Simulation summary

r2SCAN+rVV10 predicts that YBiSe3 (yttrium bismuth selenide) (R3m, #160) has a bulk over shear modulus of 1.68, a longitudinal sound speed of 3.15 km/s, a transverse sound speed of 1.82 km/s, a mean sound speed of 2.02 km/s, a Debye temperature of 196 K and a minimum lattice thermal conductivity of 0.40 W/(m K).
r²SCAN gives TiMoZn2 intermetallic (P4/mmm, #123) a plasma frequency of 4.19 eV, a rms Fermi velocity of 4.41 ×10⁵ m/s, a resistivity times mean free path of 13.3 ×10⁻¹⁶ Ω m², a lowest plasma frequency of 2.98 eV, a highest plasma frequency of 4.68 eV and a resistivity times mean free path along best axis of 11.3 ×10⁻¹⁶ Ω m².
r²SCAN predicts that TbRhO3 (terbium rhodium oxide) (Pnma, #62) has an isochoric specific heat at 298 K of 0.312 J/(g K).
r²SCAN gives Zn2HfTiN4 (P2/m) a mean electron mass of 0.74 m_e.
HSE12 predicts that a (001)-oriented surface of BaSn2O3 (barium tin oxide) (Imma, #74) (10.3 Å thick film) has a surface ionization energy of 4.80 eV.
a dielectric-dependent hybrid + SOC gives a Na0.5Ag0.5Ta0.5Nb0.5O3/PbHf0.25Ti0.75O3 heterostructure grown on PbHf0.25Ti0.75O3(001) (remark: this method failed a lab check: barrier for electrons) an electron barrier from the first layer into the second of -0.036 eV.
AM05 gives m-HfO2 (at 4 GPa) a volume of 11.1 Å³/atom. When HfO2 (P21/c) at ambient pressure is measured, the volume is 11.53 Å³/atom (diffraction).
r2SCAN+rVV10 gives orthorhombic Mo2C(010) on orthorhombic BaSiO3(001) (remark: this method failed a lab check: work of separation) a work of separation of 1.07 J/m².
r2SCAN+rVV10 with HSE06 band edges gives the cubic BaF2(110)/cubic ZnGa2O4(110) heterointerface a valence offset (film less substrate) of -1.68 eV and a conduction offset (film less substrate) of 2.74 eV.
HSE06 + SOC gives electron transport in cubic CaTa2O6 a highest power factor over relaxation time (300 K) of 11 ×10¹⁰ W/(m K² s), a highest power factor over relaxation time (600 K) of 37 ×10¹⁰ W/(m K² s) and a highest power factor over relaxation time (900 K) of 71 ×10¹⁰ W/(m K² s).
r2SCAN+U gives AgCo2GaF8 (silver cobalt gallium fluoride) (C2/m, #12) a volume of 12.6 Å³/atom.
optPBE-vdW predicts that HfCo2Cu intermetallic (P4/mmm, #123) (using the HfRh2Cu cell parameters) has a net moment of 0.21 μB/atom.